First-principles data

compound  symmetry  system  theory  remark  result  lab value
Ba2CoPtN  P4/mmm  in the Ca2CoPtN lattice  WC  doubtful  maximum local spin moment 0.000 μB  -
CoPtF6  P-31c  -  PBEsol  -  maximum local spin moment 2.547 μB  -
Cu4FeSi2S7  C2  -  mBJ  not the ground state  maximum local spin moment 3.397 μB  -
Tl2CrFeF6  I4/mmm  -  vdW-DF-C09  -  maximum local spin moment 3.668 μB  -
BaNi3Si  P4/nmm  in the BaAu3Si lattice  HSE06  -  maximum local spin moment 0.912 μB  -
CrWN2  R3m  up-up-down magnetic order  HSE06  -  maximum local spin moment 3.253 μB  -
IrAuF6  R-3  -  r2SCAN+SOC  -  maximum local spin moment 0.578 μB; max. abs. orbital moment on a single atom 0.201 μB  -
manganese(III) sulfide (Mn2S3)  R-3c  (0001) in-plane biaxial strain of -1.5%  HSE06  -  maximum local spin moment 3.423 μB  -
LaMnSbO6  P312  +2% biaxial strain in the (0001) plane, other dimensions held  PBEsol  -  maximum local spin moment 2.721 μB; magneto-crystalline anisotropy energy per atom (positive values indicate an easy axis) 0.005 meV atom⁻¹; magnetocrystalline anisotropy energy density (positive for an easy axis) 0.064 MJ/m³; orbital moment of the most magnetic element -0.024 μB; strain energy per atom 11.61 meV atom⁻¹; average in-plane stress (σxx + σyy)/2 (tensile > 0) 7.223 GPa  -
Cu2FeSiSe4  Fmm2  -  M06-SX  -  maximum local spin moment 3.528 μB  -
Cs2FeH4  I4/mmm  -  PBEsol  -  maximum local spin moment 2.027 μB  -
GdTiO3  Pnma  (001)-oriented surface, slab thickness = 8.0 Å  r2SCAN+SOC  -  maximum local spin moment 6.804 μB; max. abs. orbital moment on a single atom 0.018 μB  -
ilmenite-type MnGeO3  R-3  -0.5% biaxial strain in the (0001) plane  PBEsol  -  maximum local spin moment 4.273 μB; strain energy per atom 0.603 meV atom⁻¹; average in-plane stress (σxx + σyy)/2 (tensile > 0) -1.729 GPa  MnGeO3 (R-3): ordered moment 4.6 μB (for Mn, at 4.2 K, by neutron diffraction, on a powder)
SeO4  C2/c  -  LDA  not the ground state; doubtful: it relaxed to a cell whose proportions differ from the given one's by over 8%  maximum local spin moment 0.607 μB  -